First-principles data

SrMg3Zn2 (space group C2/m) was studied in DFT-r2SCAN, where its L* equals 87, its CIELAB red-green coordinate a* equals 1, its color parameter b* equals 1 and its C* value in CIELAB color space equals 1. A (110) surface slab of IrSc₂Mg (roughly 9 angstroms thick, using the ordered phase's crystallographic axes, outermost iridium atoms replaced by cobalt) was studied in DFT-r2SCAN, where its work function equals 3.57 eV. Within DFT-r2SCAN, Tl5AtF8 (space group I-4) is found to have an electron density-of-states effective mass of 2.6 mₑ, a CB effective density of states at room temperature of 1e+20 cm⁻³, a ΔE to next CB of 0.38 eV, an effective mass of a hole (m*_h) of 2.5 mₑ, a hole DOS effective mass of 2.3 mₑ and an effective density of states for holes at room temperature of 8.7e+19 cm⁻³. IrIn₃Na₃O₈ (space group R3̄m) was studied in DFT-r2SCAN, where its mean atomic volume equals 12.9 Å³ per atom. Holes in Cu4In3AlSe8 (space group P1) was studied in HSE06+SOC, where its S (600 K, doping 1e+18 cm⁻³) equals 624 μV K⁻¹, its S (600 K, doping 1e+19 cm⁻³) equals 427 μV K⁻¹, its S (600 K, doping 1e+20 cm⁻³) equals 239 μV K⁻¹ and its S (600 K, doping 1e+21 cm⁻³) equals 98 μV K⁻¹. Within r2SCAN+rVV10 with HSE06 band edges, a Cmcm ZrGe₂(010)/I4̄3m Ca₄Al₆O₁₃(100) Schottky contact (remark: this method failed a lab check: a barrier's change between two metals on one substrate) is found to have an n-type SBH of 0.82 eV and a p-type SBH of 4.78 eV. Within r2SCAN shifted to the HSE06 gap, NbLaO₄ (space group P2/c) is found to have a refractive index n (λ → ∞) of 2.09, an ε_inf of 4.39, a refractive index at 589 nm of 2.14, a birefringence Δn at long wavelengths of 0.133, an optical birefringence at 589 nm of 0.147 and an Abbe coefficient of 35. In experiments on NbLaO4 (C2/c), the refractive index is 2.105 (at 589 nm, middle principal value). CoHf₆Sb₂ (space group P6̄2m) was studied in DFT-r2SCAN, where its calculated bandgap equals 0.00 eV. Within r2SCAN+rVV10, C₁₂H₁₄N₂NiO₈ (space group P1̄) is found to have an electron band mass of 5.20 mₑ. Within DFT-PBEsol, Li₄SrP₂ (space group R3̄m) is found to have a lowest Γ-point phonon frequency excluding acoustic modes (imaginary reported as negative) of 118.5 cm⁻¹. The Na(Cd) defect in U₃CdNa₄N₈ (space group R3̄m) was studied in r2SCAN with HSE06 band edges, where its ε(0/-1) − E_v equals 0.04 eV and its E_c − ε(0/-1) equals 2.23 eV. Co₁₀FeB₃ (space group Fm3̄m) was studied in DFT-r2SCAN, where its shear modulus of elasticity equals 85 GPa and its Young's modulus equals 226 GPa. SbNbO₄ (space group Cmc2₁) was studied in DFT-PBEsol, where its mean atomic volume equals 13.7 Å³ per atom. When SbNbO4 (Pna21) is measured, the volume is 13.47 Å³/atom (diffraction). Within DFT (LDA), a 2D sheet of ordered HfS₁.₆Se₀.₄ is found to have a VBM depth below vacuum of 6.25 eV. Within DFT-PBEsol, AuCs₂As (space group Cmcm) is found to have a mean atomic volume of 35.0 Å³ per atom. Ag₄MgCa (space group F4̄3m) was studied in MACE-MPA-0 (machine-learned potential), where its lowest Γ-point phonon frequency excluding acoustic modes (imaginary reported as negative) equals 38.65 cm⁻¹.